First-principles data

According to r2SCAN, Ca₂FePt₂ (Immm, orthorhombic) has a volume of 20.8 Å³ per atom.
At the r2SCAN level, Fe₄NbRh (F4̄3m, cubic) shows a volume of 13.1 Å³ per atom.
At the r2SCANh level, double perovskite AlO₆Sr₂Ta shows a volume of 11.7 Å³ per atom.
At the r2SCAN+rVV10 level, Ag₂GeSeTe₂ (Cmc2₁, orthorhombic) shows a volume of 28.8 Å³ per atom.
According to r2SCAN+rVV10, Ba8Si3GeO16 (Pm) has a volume of 16.0 Å³ per atom.
According to SevenNet-l3i5 (machine-learned potential), K2Au4AsPSe8 (P222) (remark: doubtful: it relaxed to a cell whose proportions differ from the given one's by over 8%) has a volume of 30.3 Å³ per atom.
Experimentally, KO3V (Pbcm) has a volume of 15.87 Å³/atom (diffraction). According to r2SCAN, KO₃V (P2₁/m, monoclinic) has a volume of 18.7 Å³ per atom.
According to r2SCAN, AlCo₂Ni (I4̄m2, tetragonal) has a volume of 11.4 Å³ per atom.